Au3Pd4YO12 (Im-3, #204) by HSE06 hybrid DFT => calculated band gap including spin-orbit coupling 0.00 eV
calcium indate (CaIn2O4) (Fd-3m, #227) by DFT (PBEsol) => shear modulus G 39 GPa, elastic modulus 107 GPa
TaLu3O7 (C2221, #20) by DD-r²SCANH with spin-orbit coupling => lowest direct band-to-band transition energy minus band gap in DD-r2SCANH 0.13 eV
Ga4Mg4La5 (I4/m, #87) by r2SCAN meta-GGA => Ga 4p PDOS per atom integrated over occupied states 2.7, centroid of the occupied Ga 4p PDOS (EF = 0) -1.47 eV
Sn3AuLa3 (C2/m, #12) by r2SCAN meta-GGA => ωp 1.63 eV, RMS Fermi velocity 2.70 ×10⁵ m/s, λ × ρ0 54.0 ×10⁻¹⁶ Ω m², smallest principal plasma frequency 1.32 eV, maximum plasma frequency 1.92 eV, ρλ along the most favorable axis 40.2 ×10⁻¹⁶ Ω m²
Sn2CuMgSr (I-4m2, #119) by r2SCAN meta-GGA => interband ε2 at 0.5 eV 8.6, interband ε2 at 0.75 eV 11, interband ε2 at 1 eV 11, interband ε2 at 1.25 eV 12, interband ε2 at 1.5 eV 21, interband ε2 at 2 eV 15
Pt7Sm3Sb4 (C2/m, #12) by r2SCAN meta-GGA => reflectance (λ = 450 nm) 50 %, reflectance (λ = 550 nm) 48 %, reflectance (λ = 633 nm) 49 %, reflectance (λ = 650 nm) 49 %
HfCrTlSe4 (P2/m, #10) by r²SCAN+rVV10 => Néel temperature 63 K, molecular-field ordering temperature 127 K, Curie–Weiss temperature 58 K, magnon bandwidth W 41 meV, speed of the fastest magnons 6.0 km/s, min. magnon speed 1.7 km/s
Pb4CGe3 (P-4m2, #115), -1.5% isotropic strain within the (001) plane by r2SCAN meta-GGA => a-axis length 4.228 Å, c-axis lattice parameter 12.52 Å, D_calc 7.856 g cm⁻³, avg. NN distance rNN 2.594 Å, minimum first-shell distance around C 2.433 Å, maximum first-shell C–neighbour separation r_max 2.433 Å
Cu12ZnAl3 (P4/mmm) by r2SCAN meta-GGA => Cu 3d PDOS per atom integrated over occupied states 9.8, centroid of the occupied Cu 3d PDOS (EF = 0) -3.46 eV, Zn 3d PDOS per atom integrated over occupied states 10, centroid of the occupied Zn 3d PDOS (EF = 0) -7.71 eV, Al 3p PDOS per atom integrated over occupied states 2.8, centroid of the occupied Al 3p PDOS (EF = 0) -4.14 eV
Li2HgSnSe4 (I-42m) by r²SCAN+rVV10 shifted to the HSE06 gap => calculated absorption onset relative to the band gap 0.04 eV, absorption threshold for vertical transitions at α = 10 μm⁻¹ 2.77 eV, direct absorption coefficient at 589 nm 3.9 per μm, ideal PCE at 0.5 μm absorber thickness (direct transitions only) 25.5 %
zirconium nitride chloride (ZrNCl) (R-3m, #166), calculated at 600 K by r²SCAN+rVV10 => wavenumber below which modes carry 50% of the heat in a polycrystal with 100 nm grains 104 cm-1, wavenumber below which modes carry 90% of the heat in a polycrystal with 100 nm grains 238 cm-1
ferric arsenate (FeAsO4) (P3121, #152) by r²SCAN+U => shear modulus G 14.9 GPa, elastic modulus 37.4 GPa, Poisson's ratio σ 0.25, D_calc 3.66 g cm⁻³, bulk modulus B 24.3 GPa, universal anisotropy 0.68 [observed: FeAsO4 (monoclinic, P21/c): density 4.32 g/cm³ (single crystal, specific gravity)]
SnPbTe2 (R3m, #160) by HISS (remark: without LO-TO splitting) => highest Γ-point phonon frequency 146 cm-1 [observed: Pb0.5Sn0.5Te (alloy, cubic rocksalt, Fm-3m): highest zone-centre phonon 41.13 cm⁻¹ (300 K, inelastic neutron scattering)]
RuTlKBr6 (P-31c, #163) by r²SCAN+rVV10 => hull distance 71 meV per atom, energy of cohesion 2.93 eV per atom, D_calc 4.75 g cm⁻³, energy of formation including the spin-orbit interaction -0.818 eV per atom
YLF (LiYF4) (I41/a, #88) by r²SCAN+D4 (remark: without LO-TO splitting) => highest Γ-point phonon frequency 481 cm-1 [observed: highest zone-centre phonon 447 cm⁻¹ (Raman)]